FeCr2S4 (daubreeite, spinel type, Fd-3m, 56 atoms per cell, 298 K, X-ray diffraction) | measured | volume of the conventional unit cell 989.8 Å³, or 17.68 Å³ per atom
C6ON4 (P21/c, Z = 4, 100 K, diffraction) | measured | volume of the conventional unit cell 653.7 Å³, or 14.86 Å³ per atom
YZn (β' (ordered beta-brass type), Pm-3m, Z = 1, single crystal, 4.2 K, X-ray diffraction) | measured | volume of the conventional unit cell 45.04 Å³, or 22.52 Å³ per atom
CsH5C5 (Pnma, Z = 4, 298 K, diffraction) | measured | volume of the conventional unit cell 576.4 Å³, or 13.10 Å³ per atom
C4N5S3Cl3 (P21/m, 30 atoms per cell, 293 K, diffraction) | measured | volume of the conventional unit cell 520.7 Å³, or 17.36 Å³ per atom
Cr3Si (Pm-3n, Z = 2, diffraction) | measured | volume of the conventional unit cell 94.51 Å³, or 11.81 Å³ per atom
Fe(OH)2 (C6 type (CdI2), P-3m1, Z = 1) | measured | volume of the conventional unit cell 43.23 Å³, or 8.65 Å³ per atom
PbO2 (C4 (rutile) type, P42/mnm, Z = 2) | measured | volume of the conventional unit cell 83.4 Å³, or 13.90 Å³ per atom
Ca3Al2Si3O12 (Ia-3d, 160 atoms per cell, 100 K, diffraction) | measured | volume of the conventional unit cell 1659 Å³, or 10.37 Å³ per atom
Pr (hexagonal, P63/mmc, 4 atoms per cell) | measured | volume of the conventional unit cell 138 Å³, or 34.50 Å³ per atom
GaNi (Pm-3m, 2 atoms per cell) | measured | volume of the conventional unit cell 24.28 Å³, or 12.14 Å³ per atom
ZnP2 (tetragonal, P41212, Z = 8) | measured | volume of the conventional unit cell 479.4 Å³, or 19.97 Å³ per atom
Cd(CN)2 (cubic, P-43m, Z = 2) | measured | volume of the conventional unit cell 252.4 Å³, or 25.24 Å³ per atom
CsCd13 (NaZn13 type, Fm-3c, Z = 8) | measured | volume of the conventional unit cell 2697 Å³, or 24.08 Å³ per atom
Tl (A2, Im-3m, 2 atoms per cell, phase stable above 230 C) | measured | volume of the conventional unit cell 57.96 Å³, or 28.98 Å³ per atom
Ag3O4 (P21/c, 14 atoms per cell, diffraction) | measured | volume of the conventional unit cell 179.7 Å³, or 12.84 Å³ per atom
FeAs2 (Pnnm, 6 atoms per cell, diffraction) | measured | volume of the conventional unit cell 91.13 Å³, or 15.19 Å³ per atom
CaSi2 (I41/amd, Z = 4) | measured | volume of the conventional unit cell 248 Å³, or 20.67 Å³ per atom
EuNi12B6 (R-3m, hexagonal axes, 57 atoms per cell, diffraction) | measured | volume of the conventional unit cell 585.2 Å³, or 10.27 Å³ per atom
FeWO4 (P2/c, Z = 2, diffraction) | measured | volume of the conventional unit cell 135 Å³, or 11.25 Å³ per atom
Ag3PO4 (P-43n, Z = 2, diffraction structure determination) | measured | volume of the conventional unit cell 216.4 Å³, or 13.53 Å³ per atom
BaLu2S4 (Pnma, 28 atoms per cell, 293 K, diffraction) | measured | volume of the conventional unit cell 684.2 Å³, or 24.44 Å³ per atom
PtS2 (CdI2 type, P-3m1, Z = 1, 835 K) | measured | volume of the conventional unit cell 55.58 Å³, or 18.53 Å³ per atom
Gd2GeBr2 (P-3m1, 5 atoms per cell) | measured | volume of the conventional unit cell 147.6 Å³, or 29.52 Å³ per atom
HfNiSn (F-43m, Z = 4, powder XRD) | measured | volume of the conventional unit cell 226 Å³, or 18.83 Å³ per atom
YbCdCu4 (F-43m, Z = 4, powder XRD) | measured | volume of the conventional unit cell 363.2 Å³, or 15.13 Å³ per atom
Mn5Ge3 (P63/mcm, 16 atoms per cell, 295 K, powder XRD) | measured | volume of the conventional unit cell 225.8 Å³, or 14.11 Å³ per atom
MnH6C6SO6 (Pnma, Z = 4, 293 K, diffraction) | measured | volume of the conventional unit cell 897.2 Å³, or 11.22 Å³ per atom
SrRu2O6 (P-31m, 9 atoms per cell, 293 K, X-ray powder diffraction) | measured | volume of the conventional unit cell 122.5 Å³, or 13.61 Å³ per atom
Co3W (DO19, P63/mmc, Z = 2) | measured | volume of the conventional unit cell 93.53 Å³, or 11.69 Å³ per atom
Ni3V2O8 (orthorhombic Kagome-staircase, Cmce, 52 atoms per cell, 300 K, Cmca setting, powder XRD) | measured | volume of the conventional unit cell 555.1 Å³, or 10.68 Å³ per atom
EuB2Rh3 (P6/mmm, Z = 1, diffraction) | measured | volume of the conventional unit cell 78.2 Å³, or 13.03 Å³ per atom